DFT results

## CrLi2NaF6 (space group No. 146)
r²SCAN+U results
calculated Eg: 4.25 eV

## Fr2KCrCl6 (space group Fm-3m)
DFT-HSE06 results
calculated Eg: 4.16 eV

## SbTeSe4 (space group No. 10)
r²SCAN+D4 results
calculated Eg: 0.00 eV

## C7H16N2O4 (space group No. 4)
DFT-HSE06 results
calculated Eg: 6.40 eV

## Ba3HfTa4O15 (space group Pc)
DFT-HSE06 results
calculated Eg: 3.87 eV

## SnSb4O12 (space group No. 139)
DFT-HSE06 results
calculated Eg: 2.54 eV

## BeLi2B2O5 (space group No. 15)
DFT-r2SCAN results
calculated Eg: 6.41 eV

## Nb2Te (space group No. 129)
HSE12s results
calculated Eg: 0.00 eV

## WYN2 (space group No. 2)
DFT-HSE06 results
calculated Eg: 0.47 eV

## CsCuBr3 (space group I4/mmm), +2.4% uniaxial strain along [001], other dimensions held
HLE16 results
calculated Eg: 0.34 eV
experimental value: unstrained CsCuBr3 (orthorhombic, face-sharing octahedral dimers, C2221): band gap = 1.8 eV (powder, 300 K, diffuse reflectance UV-Vis)

## seleninyl fluoride (SeOF2) (space group No. 11), pressurized to 2 GPa
HSE06+D3 results
calculated Eg: 5.52 eV

## RuSi15N32 (space group R-3)
DFT-HSE06 results
calculated Eg: 1.80 eV